First-principles data

r2SCAN shifted to the HSE06 gap predicts that KP2S6Y (No. 2) has a refractive index n (λ → ∞) of 2.24, an electronic part of the relative permittivity (ε_el) of 5.01, an index of refraction n for 589 nm light of 2.34, an optical birefringence (λ → ∞) of 0.201, an optical anisotropy Δn (589 nm) of 0.224 and a V-number of 17.
HSE predicts that HfInTi3Zr3 (No. 156) (superlattice period 2 + 2) (remark: doubtful: it includes the strain energy of another functional's geometry) has an enthalpy of formation of -0.01 eV/atom.
r2SCAN+rVV10 with HSE06 band edges gives P-3m1 BaMg2As2(0001) on C2/m MnPS3(001) a ΔE_v (BaMg2As2 relative to MnPS3) of 2.32 eV and a ΔE_c (BaMg2As2 relative to MnPS3) of 0.90 eV.
rev-vdW-DF2 gives BiIn2Sb (No. 122) a mean atomic volume of 37.4 Å3/atom.
vdW-DF2 predicts that CrB-type manganese monoboride (biaxially strained by +0.8% in the (010) plane) has a N(E) within ~0.2 eV of E_F of 0.733 states/eV per atom, a Fermi velocity averaged over the Fermi surface of 2.387 10⁵ m/s, an electron spin polarization in an energy window around E_F of 26.10 % and a largest on-site spin moment of 1.587 Bohr magnetons.
r²SCAN gives K2NiF4-type distrontium titanate an electronic part of the relative permittivity (ε_el) of 4.55, an ionic dielectric constant of 55.1, a RI of 2.13, a Δn of 0.053, a sub-bandgap reflectance of 0.131 and an electronic part of the polarisability (α_el) of 12.3 Å³ per formula unit. In the lab, it shows an electronic permittivity of 4.5 (powder, infrared reflectivity fit).
PBE0 gives an aluminum substitutional on zirconium paired with a lanthanum substitutional on hafnium (Al_Zr–La_Hf) in hafnium zirconate (No. 7) (long-range-ordered alloy) (remark: the host may rearrange around Al_Zr–La_Hf(0)) an E_b (Al_Zr[0] + La_Hf[0] ⇌ (Al_Zr-La_Hf)[0], energy released on pairing) of 1.44 eV.
r2SCAN with HSE06 band edges gives a-HfO2 with a crystalline Zr3HfC4 metal gate, with 4.5 O/nm² at the interface (remark: a learned potential made the glass; doubtful) a hole injection barrier of 4.499 eV.